A chemically disordered alloy of LaCu0.375Ga0.625O3 in R-3c was studied in r2SCAN meta-GGA (remark: The cell didn't keep the structure that is given, since the atoms of one kind of site moved 0.19 Å together, so its values are those of a distorted form), where its average Cu–O bond length equals 1.98 angstrom and its average Ga–O bond length equals 1.97 angstrom.
Co5SnAs2 in Immm was studied in HSE06 hybrid DFT, where its magnetization M equals 1.0 μB/atom.
Within r2SCAN+rVV10, MgZnSe2 in Pmc2_1 (at a temperature of 300 K) is found to have a phonon frequency at 50% of cumulative κ_lat (grain size 100 nm) of 62 1/cm and a phonon frequency at 90% of cumulative κ_lat (grain size 100 nm) of 120 1/cm.
Bi5S8 in F-43m was studied in r2SCAN+rVV10, where its magnetization M equals 0.1 μB/atom.
La6P2Te3Se in C2/m was studied in r2SCAN+rVV10, where its volume-normalised absorption cross-section of a small spherical particle in water over 400–700 nm equals 8.9 μm²/μm³ and its volume-normalised absorption cross-section of a small spherical particle in water over 700–1350 nm equals 22 μm²/μm³.
Within HISS, IrRh3 in I4/mmm is found to have a calculated bandgap of 0.0 eV.
Within r2SCAN meta-GGA, La3Pd4In7 in C2/m is found to have an average atomic basin volume of lanthanum from Bader analysis of 23.3 Å³, an average atomic basin volume of palladium from Bader analysis of 23.9 Å³ and an average atomic basin volume of indium from Bader analysis of 22.9 Å³.
Within r2SCAN+rVV10, CsAgCeCl6 in P-31c is found to have an atomic volume of 35 Å³ per atom.
A neutral Ga-on-Zn antisite defect (GaZn) (site 2 of 2) in MgIr4Zn2Ga in P4/mmm (32 atoms/cell) was studied in r2SCAN meta-GGA, where its average outward breathing displacement of the defect's nearest neighbours equals -0.021 angstrom and its maximum atomic displacement in the host lattice equals 0.024 angstrom.
Zr5Sn3 in P6_3/mcm was studied in GGA-PBE, where its enthalpy of formation equals -0.6 eV atom⁻¹. Experiment gives it a formation enthalpy of -569.6 kJ/mol (direct synthesis calorimetry).
Within r2SCAN+rVV10, Sb2OSe2 in C2/m (at a temperature of 300 K) is found to have a κL,a of 0.90 W m-1 K-1, a phonon thermal conductivity along b of 4.5 W m-1 K-1 and a LTC along the c-axis of 1.0 W m-1 K-1.
Within HSE06 hybrid DFT, BaB2O3F2 in P31m (on the lattice of PbB2O3F2) is found to have a calculated bandgap of 9.7 eV.